What is the electron affinity of N? It is zero or negative, since the atom doesn't bind an extra electron. The measured electron affinity of O is 1.46 eV. Tables give the electron affinity of F as 3.40 eV. The electron affinity of Ne is not positive, as its atom forms no stable anion. For Na, the electron affinity is 0.55 eV. The electron affinity of Mg is not positive, as its atom forms no stable anion. The measured electron affinity of Al is 0.43 eV. Si's electron affinity is 1.39 eV. The electron affinity of P is 0.75 eV. The electron affinity of S is 2.08 eV.